DFT results

MoHfTi<sub>2</sub>C<sub>4</sub> [C2/m] / OFR2 / N(E) within ~0.2 eV of E<sub>F</sub>: 0.334 states/eV per atom
BaB2S3O13 [Pnma], at 300 K / r²SCAN / frequency at 50% cumulative lattice thermal conductivity: 53 cm-1
RhAgCs<sub>2</sub>Cl<sub>6</sub> [P-3m1] / GGA-PBEsol / lowest ω<sub>opt</sub>(Γ) (< 0 if imaginary): 41.31 cm-1 / orientationally averaged electronic relative permittivity ε<sub>r</sub>,∞: 3.422 / mean long-wavelength refractive index: 1.850
Cd<sub>5</sub>S<sub>4</sub>Se [Cm], +3% strain applied along the [010] axis / GGA-PBEsol / lowest ω<sub>opt</sub>(Γ) (< 0 if imaginary): 42.08 cm-1
CaMgRb<sub>2</sub>F<sub>6</sub> [Fm-3m] / HSE / calculated band gap E<sub>g</sub>: 9.15 eV
BaBPO5 [P3221], interstitial H, in the growth that favours it most / r²SCAN with HSE06 band edges / defect formation energy ΔH<sub>D</sub>,q (q = +1, E<sub>F</sub> = E<sub>V</sub>): -1.76 eV / defect formation energy ΔH<sub>D</sub>,q (q = -1, E<sub>F</sub> = E<sub>V</sub>): 6.30 eV
fcc nickel, (110) face, d<sub>slab</sub> = 3.7 Å / EAM (force field) / γ<sub>surf</sub>: 2.12 J m⁻² [expt.: Ni (Fm-3m): mean surface energy = 1.86 J/m² (in ultra high vacuum or helium)]
CaBi3O6 [R-3] / r²SCAN with spin–orbit coupling (remark: The undoped crystal's own electrons and holes change the coefficient by 10 μV/K or more up to 10²¹ per cm³ at 300 K, up to 10²¹ at 600 K and up to 10²¹ at 900 K, and the second set's often at heavier doping and lower temperature too. Those values hang on the overlap, and on giving electrons and holes the same relaxation time. r2SCAN can close a real gap. HSE06 gives these bands no gap) / Seebeck coefficient along a at zero doping and T = 300 K: 13 μV K⁻¹ / Seebeck coefficient along a at zero doping and T = 600 K: 25 μV K⁻¹ / Seebeck coefficient along a at zero doping and T = 900 K: 34 μV K⁻¹ / thermopower S (undoped, c direction, 300 K): 10 μV K⁻¹ / thermopower S (undoped, c direction, 600 K): 15 μV K⁻¹ / thermopower S (undoped, c direction, 900 K): 18 μV K⁻¹
AlLaCa<sub>2</sub> [P4mm] / r²SCAN / CIE 1976 lightness: 80 / a* (CIELAB colour): 6 / b* (CIELAB color): -1 / CIELAB chroma C*: 6
Fe<sub>2</sub>CsSe<sub>3</sub> [Cmcm], (110) face, top layer Se, then Cs, from the bulk band edges / r²SCAN+rVV10 / surface electron affinity χ: 3.26 eV
Li<sub>2</sub>RbSeCl [I4mm] / r²SCAN+rVV10 / electron effective mass m*: 0.42 m0
Bi<sub>3</sub>O<sub>4</sub>Cl [C2/c], r²SCAN-relaxed geometry / DD-RSH-CAM with spin-orbit coupling / calculated band gap E<sub>g</sub>: 4.10 eV [expt.: band gap = 3.16 eV (powder, optical absorption edge)]
BeHgCsF<sub>6</sub> [C2] / r²SCAN / ΔE<sub>hull</sub>: 39 meV per atom / cohesive energy per atom: 3.55 eV per atom / mass density: 4.76 g/cm3 / ΔE<sub>f</sub> with SOC: -2.423 eV per atom
cubic BeS(110)/pyrochlore Gd<sub>2</sub>Ti<sub>2</sub>O<sub>7</sub>(110) heterojunction / r²SCAN+rVV10 with HSE06 band edges (remark: 4f levels left out) / VBM of BeS relative to Gd<sub>2</sub>Ti<sub>2</sub>O<sub>7</sub>: 1.01 eV / CBM of BeS relative to Gd<sub>2</sub>Ti<sub>2</sub>O<sub>7</sub>: 0.60 eV
Sc<sub>2</sub>BiRa<sub>5</sub>O<sub>7</sub> [P4/mmm] / r²SCAN / net spin moment: 0.00 μ_B/atom
Pb<sub>2</sub>Na<sub>13</sub> [P-1], (11-2) face / r²SCAN / workfunction: 2.91 eV
monoclinic aluminium niobate / DD-r²SCANH with spin-orbit coupling / lowest direct band-to-band transition energy minus band gap in DD-r2SCANH: 0.24 eV
cubic FeNi<sub>3</sub>(111)/cubic Mg<sub>2</sub>Sn(111) / r²SCAN+rVV10 / smallest cross-interface atomic separation: 2.54 Å / interface dipole Δ: 2.25 eV
RuGa<sub>2</sub>Br<sub>8</sub> [C2/m] / r²SCAN+rVV10 / valence-band hole effective mass at an angle of 26° to c: 4.6 m0 / hole effective mass along the b axis: 7.5 m0 / hole mass along an axis tilted 3° from [101]: 8.7 m0
Mg4SnSe6 [Cc], interstitial H, in the growth that favours it most / r²SCAN+rVV10 with HSE06 band edges / defect formation energy ΔH<sub>D</sub>,q (q = +1, E<sub>F</sub> = E<sub>V</sub>): -0.06 eV / defect formation energy ΔH<sub>D</sub>,q (q = -1, E<sub>F</sub> = E<sub>V</sub>): 3.52 eV
beta-digallium triselenide / HSE / ΔE<sub>f</sub>: -0.70 eV per atom [expt.: Ga2Se3 (cubic, F-43m): formation enthalpy = -408.8 kJ/mol (298 K)]
SrCrF6 [R-3m] / PBEsol+SOC / N(E) within ~0.2 eV of E<sub>F</sub>: 0.844 states/eV per atom / maximum site-projected spin moment: 1.910 Bohr magnetons / largest single-atom μ<sub>orb</sub> (magnitude): 0.126 Bohr magnetons
C24H24Cl6Sb [P-1] / r²SCAN+rVV10 / C 2p orbital occupancy per atom: 3.1 / Sb 5s orbital occupancy per atom: 1.1 / centroid of the occupied Sb 5s PDOS (E<sub>F</sub> = 0): -10.99 eV / Sb 5p orbital occupancy per atom: 2.2 / H 1s orbital occupancy per atom: 0.7 / centroid of the occupied H 1s PDOS (E<sub>F</sub> = 0): -5.57 eV
Pb2Cu(BO3)2 [P21/c] / r²SCAN+U / minimum boron–oxygen bond distance d<sub>min</sub>: 1.37 Å / minimum copper–oxygen bond distance d<sub>min</sub>: 1.93 Å / minimum lead–oxygen bond distance d<sub>min</sub>: 2.42 Å
YNa<sub>2</sub>SbSe<sub>4</sub> [P2/m] / r²SCAN+rVV10 / ΔE<sub>f</sub>: -1.36 eV per atom
Sn<sub>3</sub>SbTe<sub>2</sub> [Pnma] / r²SCAN / bulk modulus B<sub>0</sub>: 40 GPa
cesium hexabromoselenate [Fm-3m] / HSE / calculated band gap E<sub>g</sub>: 2.63 eV
ZnNaKTe<sub>2</sub> [C2/c] / r²SCAN+rVV10 / K 3p orbital occupancy per atom: 6.0 / mean energy of the filled potassium 3p states measured from the valence band edge: -14.05 eV / Zn 3d orbital occupancy per atom: 10 / mean energy of the filled zinc 3d states measured from the valence band edge: -6.49 eV / Te 5s orbital occupancy per atom: 1.8 / mean energy of the filled tellurium 5s states measured from the valence band edge: -10.22 eV
Ga<sub>2</sub>Fr<sub>2</sub>Sb<sub>2</sub>O<sub>7</sub> [P-3m1] / HSE / calculated band gap E<sub>g</sub>: 4.71 eV
NbHf<sub>3</sub>TiTaSi<sub>4</sub> [Pm] / r²SCAN+D3(BJ) / atomic volume: 16.4 Å³ per atom
ZnRhMg [Amm2] / rev-vdW-DF2 / N(E) within ~0.2 eV of E<sub>F</sub>: 0.258 states/eV per atom
Mo<sub>3</sub>KS<sub>3</sub> [P6<sub>3</sub>/m], CB electrons / r²SCAN with spin–orbit coupling (remark: The undoped crystal's own electrons and holes change the coefficient by 10 μV/K or more up to 10²⁰ per cm³ at 300 K, up to 10²⁰ at 600 K and up to 10²⁰ at 900 K, and the second set's often at heavier doping and lower temperature too. Those values hang on the overlap, and on giving electrons and holes the same relaxation time. r2SCAN can close a real gap. HSE06 gives these bands no gap) / thermoelectric power at 600 K and a carrier density of 1e+18 cm⁻³: -2 μV K⁻¹ / thermoelectric power at 600 K and a carrier density of 1e+19 cm⁻³: -3 μV K⁻¹ / thermoelectric power at 600 K and a carrier density of 1e+20 cm⁻³: -7 μV K⁻¹ / thermoelectric power at 600 K and a carrier density of 1e+21 cm⁻³: -23 μV K⁻¹